Experimental results

- La2U2Se9 (Pmma, 26 atoms per cell, 100 K, diffraction): cell volume V (measured) 655.7 Å³
- Cs2NaDyCl6 (elpasolite (cubic K2NaAlF6 type), Fm-3m, Z = 4, powder X-ray diffraction): cell volume V (measured) 1240 Å³
- UNI (P4/nmm, Z = 2): cell volume V (measured) 146.5 Å³
- Y2Os3Si5 (Sc2Fe3Si5 type, P4/mnc, 40 atoms per cell): cell volume V (measured) 645.4 Å³
- As3Pb5ClO9 (P63/m, 36 atoms per cell, 298 K, diffraction): cell volume V (measured) 649.1 Å³
- C12H6I2N (P-1, Z = 2, 293 K, diffraction): cell volume V (measured) 613.1 Å³
- Rb2Cu2Si8O19 (P21/m, Z = 2, diffraction): cell volume V (measured) 944.1 Å³
- H2CCl2 (Pbcn, 20 atoms per cell, 293 K, diffraction): cell volume V (measured) 293.1 Å³
- K2NdP2S7 (P21/c, 48 atoms per cell, diffraction): cell volume V (measured) 1209 Å³
- C10H6Cl2CuI4N2 (P-1, Z = 1, 293 K, diffraction): cell volume V (measured) 451.5 Å³
- NiNb2O6 (columbite, orthorhombic, Pbcn, Z = 4, 300 K, Pbcn setting, powder XRD): cell volume V (measured) 399.5 Å³
- C (diamond, Fd-3m, 8 atoms per cell): cell volume V (measured) 45.38 Å³
- UOTe (PbFCl type, P4/nmm, Z = 2): cell volume V (measured) 120.7 Å³
- MnHg (P4/mmm, Z = 1, diffraction): cell volume V (measured) 35.82 Å³
- Rb2ScSi4O10F (P21/m, 72 atoms per cell, 298 K, diffraction): cell volume V (measured) 1050 Å³
- Mn3Ni2Si (eta (unfilled Ti2Ni type), Fd-3m, Z = 16): cell volume V (measured) 1245 Å³
- RbZn4As3 (P4/mmm, 8 atoms per cell, 200 K, diffraction): cell volume V (measured) 180.2 Å³
- FeO (wüstite, rock-salt, Fm-3m, Z = 4, non-stoichiometric, iron-deficient): cell volume V (measured) 80.06 Å³
- Mn5Si3 (P63/mcm, Z = 2): cell volume V (measured) 199.1 Å³
- LuAlSi (Cmcm, 12 atoms per cell, 295 K, powder X-ray diffraction): cell volume V (measured) 223.1 Å³
- BaH2N2O5 (P65, Z = 6, diffraction): cell volume V (measured) 775.5 Å³
- BH7C2N4OF4 (P21/c, Z = 4, 120 K, diffraction): cell volume V (measured) 692.6 Å³
- LiAlO2 (R-3m, hexagonal axes, Z = 3): cell volume V (measured) 96.21 Å³
- K3CeP2S8 (P21/c, Z = 4, diffraction): cell volume V (measured) 1474 Å³